{"compound": "As1 Bi1 Li6", "space_group": "P-6m2, hexagonal", "method": "DFT (PBEsol)", "remark": "without LO-TO splitting", "ω_max(Γ) [cm⁻¹]": 458}
{"compound": "C1 Ga2 Ti6", "space_group": "P4/mmm, tetragonal", "method": "HSE06 hybrid DFT", "remark": "without LO-TO splitting", "ω_max(Γ) [cm⁻¹]": 722}
{"compound": "Al2 Pr1 Zn2", "space_group": "I4/mmm, tetragonal", "method": "r2SCAN meta-GGA", "remark": "without LO-TO splitting", "ω_max(Γ) [cm⁻¹]": 274}
{"compound": "Heusler Pd2ZrAl", "method": "r2SCAN meta-GGA", "remark": "has imaginary modes; without LO-TO splitting", "ω_max(Γ) [cm⁻¹]": 242}
{"compound": "Fe1 O4 U1", "space_group": "Pca21, orthorhombic", "method": "r2SCAN+U", "remark": "without LO-TO splitting", "ω_max(Γ) [cm⁻¹]": 735}
{"compound": "In2 O5 Ti1", "space_group": "Pnma, orthorhombic", "method": "r2SCAN meta-GGA", "remark": "without LO-TO splitting", "ω_max(Γ) [cm⁻¹]": 812}
{"compound": "Au2 Bi1 Sn1", "space_group": "P-6m2, hexagonal", "method": "DFT (PBEsol)", "remark": "without LO-TO splitting", "ω_max(Γ) [cm⁻¹]": 158}
{"compound": "Mg1 O3 Zr1", "space_group": "R3c, rhombohedral", "method": "r2SCAN meta-GGA", "remark": "without LO-TO splitting", "ω_max(Γ) [cm⁻¹]": 739}
{"compound": "YAuOTe", "space_group": "P4/nmm", "method": "r2SCAN meta-GGA", "remark": "has imaginary modes; without LO-TO splitting", "ω_max(Γ) [cm⁻¹]": 478}
{"compound": "B7 Mg3 O13 S1", "space_group": "I-4c2, tetragonal", "method": "r2SCAN meta-GGA", "remark": "has imaginary modes; without LO-TO splitting", "ω_max(Γ) [cm⁻¹]": 1263}
{"compound": "Pb1 Te2 Zn1", "space_group": "R-3m, rhombohedral", "method": "SevenNet-0 (machine-learned potential)", "remark": "without LO-TO splitting", "ω_max(Γ) [cm⁻¹]": 110}
{"compound": "Zr(C2O4)(OH)2", "space_group": "C2/c", "method": "r2SCAN meta-GGA", "remark": "without LO-TO splitting", "ω_max(Γ) [cm⁻¹]": 3548}
{"compound": "SiAsSe", "space_group": "Pnna", "method": "r2SCAN+rVV10", "remark": "without LO-TO splitting", "ω_max(Γ) [cm⁻¹]": 495}
{"compound": "Al1 Ta1 Ti1 W1", "space_group": "F-43m, cubic", "method": "SOGGA", "remark": "without LO-TO splitting", "ω_max(Γ) [cm⁻¹]": 330}
{"compound": "H2 O14 Pd1 S4", "space_group": "P21/c, monoclinic", "method": "r2SCAN+rVV10", "remark": "without LO-TO splitting", "ω_max(Γ) [cm⁻¹]": 2958}
{"compound": "S2 Te2 Ti1 W1", "space_group": "P-6m2, hexagonal", "method": "DFT-LDA", "remark": "without LO-TO splitting", "ω_max(Γ) [cm⁻¹]": 368}
{"compound": "O6 P2 Pt1 Sr1", "space_group": "R-3m, rhombohedral", "method": "MACE-MPA-0 (machine-learned potential)", "remark": "without LO-TO splitting", "ω_max(Γ) [cm⁻¹]": 797}
{"compound": "Co3 Ge4 Ni4 Ru1", "space_group": "P3m1, trigonal", "method": "MACE-MPA-0 (machine-learned potential)", "remark": "without LO-TO splitting", "ω_max(Γ) [cm⁻¹]": 244}
{"compound": "VTi2SiC4", "space_group": "P3m1", "system": "on the lattice of TaTi2SiC4", "method": "MACE-MPA-0 (machine-learned potential)", "remark": "without LO-TO splitting", "ω_max(Γ) [cm⁻¹]": 627}
{"compound": "SrPo2O2(BO3)2", "space_group": "R-3m", "method": "r2SCAN+rVV10", "remark": "without LO-TO splitting", "ω_max(Γ) [cm⁻¹]": 1373}
{"compound": "Ba2 Pd1 Sn6", "space_group": "P-3m1, trigonal", "method": "PET-OMAD-S (machine-learned potential)", "remark": "without LO-TO splitting", "ω_max(Γ) [cm⁻¹]": 160}
{"compound": "In1 Lu2 Se1", "space_group": "R-3m, rhombohedral", "method": "DFT (PBEsol)", "remark": "without LO-TO splitting", "ω_max(Γ) [cm⁻¹]": 204}
{"compound": "Au1 Ga7", "space_group": "Fm-3m, cubic", "method": "PET-OMat-S (machine-learned potential)", "remark": "without LO-TO splitting", "ω_max(Γ) [cm⁻¹]": 135}
{"compound": "Cs2 In2 O16 Te6", "space_group": "P-1, triclinic", "method": "r2SCAN meta-GGA", "remark": "without LO-TO splitting", "ω_max(Γ) [cm⁻¹]": 795}
{"compound": "C2 Nb2 Ti1", "space_group": "Immm, orthorhombic", "method": "DFT (PBEsol)", "remark": "without LO-TO splitting", "ω_max(Γ) [cm⁻¹]": 655}
{"compound": "wurtzite BeTe", "method": "DFT (PBEsol)", "remark": "without LO-TO splitting", "ω_max(Γ) [cm⁻¹]": 512, "experiment": "BeTe (F-43m): highest zone-centre phonon = 461 cm⁻¹ (film, Raman scattering)"}
{"compound": "LaCuZnGa2", "space_group": "I-4m2", "method": "HSE06 hybrid DFT", "remark": "without LO-TO splitting", "ω_max(Γ) [cm⁻¹]": 211}
{"compound": "Hf2Si2TeSe", "space_group": "P4mm", "method": "r2SCAN meta-GGA", "remark": "without LO-TO splitting", "ω_max(Γ) [cm⁻¹]": 331}
{"compound": "Cs1 Sc1 Se1 Te1", "space_group": "R3m, rhombohedral", "method": "PET-OMat-S (machine-learned potential)", "remark": "without LO-TO splitting", "ω_max(Γ) [cm⁻¹]": 238}
{"compound": "Ge1 Nb1 Ti1", "space_group": "Pmm2, orthorhombic", "method": "DFT (PBEsol)", "remark": "without LO-TO splitting", "ω_max(Γ) [cm⁻¹]": 355}
{"compound": "K2 O2 Pd1", "space_group": "Immm, orthorhombic", "method": "r2SCAN meta-GGA", "remark": "without LO-TO splitting", "ω_max(Γ) [cm⁻¹]": 520}
{"compound": "η-AuSn4", "space_group": "Ccce", "system": "+1.6% biaxial strain in the (010) plane, other dimensions held", "method": "SevenNet-l3i5 (machine-learned potential)", "remark": "without LO-TO splitting", "ω_max(Γ) [cm⁻¹]": 110}